First-principles data

formula & space group & system & method & remark & top optical phonon [cm⁻¹] & measured \\
\hline
hexagonal Ba$_{3}$InB$_{9}$O$_{18}$ & P6$_{3}$/m & - & DFT-r2SCAN & has imaginary modes; without LO-TO splitting & 1547 & - \\
rhombohedral AgTaO$_{3}$ & R-3c & - & DFT-r2SCAN & has imaginary modes; without LO-TO splitting & 927 & - \\
trigonal Sc$_{2}$C & P-3m1 & (0001) in-plane biaxial strain of -0.5% & DFT-PBEsol & without LO-TO splitting & 484 & - \\
lithiophilite (LiMnPO$_{4}$) & - & - & r²SCAN+U & without LO-TO splitting & 1131 & - \\
sphalerite (ZnS) & - & (110) in-plane biaxial strain of +0.8% & PET-MAD-S 1.6 (machine-learned potential) & without LO-TO splitting & 273 & unstrained ZnS (F-43m): highest zone-centre phonon 277 cm⁻¹ (Raman scattering at room temperature) \\
tetragonal Cu$_{2}$InGaTe$_{4}$ & I-42m & (001) in-plane biaxial strain of +1.5% & N12 & without LO-TO splitting & 206 & - \\
tetragonal Hf$_{2}$CO & P4/mmm & - & DFT-PBEsol & without LO-TO splitting & 551 & - \\
tetragonal BaTa$_{2}$O$_{6}$ & P4/mmm & keeping the SrTa$_{2}$O$_{6}$ lattice & DFT-r2SCAN & without LO-TO splitting & 948 & - \\
rhombohedral CsInBr$_{2}$ & R-3m & (0001) in-plane biaxial strain of +0.75% & DFT-PBEsol & without LO-TO splitting & 87 & - \\
hexagonal Zr$_{3}$RhFe$_{2}$Al$_{3}$ & P-62m & - & MACE-MPA-0 (machine-learned potential) & without LO-TO splitting & 290 & - \\
tetragonal ordered Hg$_{0.5}$Zn$_{0.5}$Se & P-4m2 & - & DFT-PBEsol & without LO-TO splitting & 204 & - \\
In4BAs3Sb2 & R3m & - & DFT-PBEsol & without LO-TO splitting & 581 & - \\
trigonal CoRhAsO$_{6}$ & P-31c & - & r²SCAN+U & without LO-TO splitting & 676 & - \\
hexagonal NaBeAs & P6$_{3}$/mmc & (10-10) in-plane biaxial strain of -1% & DFT-r2SCAN & without LO-TO splitting & 596 & - \\
tetragonal TiIrRhPb & I-4m2 & - & DFT-PBEsol & without LO-TO splitting & 230 & - \\
rhombohedral Sr$_{3}$NiPtO$_{6}$ & R-3c & - & r²SCAN+U & without LO-TO splitting & 636 & - \\
tetragonal La$_{2}$Rh$_{4}$CuNiB$_{2}$ & I4/mmm & - & SevenNet-l3i5 (machine-learned potential) & without LO-TO splitting & 562 & - \\
trigonal CaSiSeO$_{6}$ & P312 & keeping the CaGeSeO$_{6}$ lattice & DFT-PBEsol & without LO-TO splitting & 731 & - \\
VMnGa & I4mm & +1.5% uniaxial strain along [001] & PET-OMat-S (machine-learned potential) & without LO-TO splitting & 312 & - \\
monoclinic TaPt$_{5}$ & C2/m & (001) in-plane biaxial strain of -3% & MACE-MPA-0 (machine-learned potential) & without LO-TO splitting & 175 & - \\
monoclinic MoO(PO$_{4}$) & Cc & - & r²SCAN+U & without LO-TO splitting & 1144 & - \\
trigonal YHfZr & P3m1 & - & DFT-r2SCAN & without LO-TO splitting & 148 & - \\
A15 V$_{3}$Al & - & -0.75% axial strain in the [110] direction & DFT-r2SCAN & doubtful: the cells may differ in a second way, such as a distortion that only some of them made, so their differences needn't come from the stated change; without LO-TO splitting & 369 & - \\
trigonal LiCaYF$_{6}$ & P3 & - & DFT-r2SCAN & without LO-TO splitting & 443 & - \\
rhombohedral PbZn$_{3}$S$_{2}$Te$_{2}$ & R3m & keeping the CdZn$_{3}$S$_{2}$Te$_{2}$ lattice & DFT-r2SCAN & without LO-TO splitting & 333 & - \\
trigonal Zn$_{3}$SnS$_{2}$F$_{6}$ & P-3m1 & - & DFT-r2SCAN & has imaginary modes; without LO-TO splitting & 539 & - \\
cubic ScGa$_{7}$P$_{8}$ & F-43m & - & r²SCANh & without LO-TO splitting & 401 & - \\
CrPd2Zn6 & C2/m & - & MACE-MPA-0 (machine-learned potential) & without LO-TO splitting & 196 & - \\
TiCoCuAl & Pmmm & - & EAM (force field) & doubtful: it relaxed to a cell whose proportions differ from the given one's by over 8%; without LO-TO splitting & 302 & - \\
tetragonal BaCu$_{2}$O$_{2}$ & I4$_{1}$/amd & - & DFT-PBEsol & without LO-TO splitting & 609 & - \\
AgSb2F12 & P-1 & - & r²SCAN+rVV10 & without LO-TO splitting & 700 & highest zone-centre phonon 718 cm⁻¹ (Raman spectroscopy) \\
orthorhombic InAlS$_{3}$ & Cmc2$_{1}$ & - & r²SCAN+rVV10 & without LO-TO splitting & 403 & - \\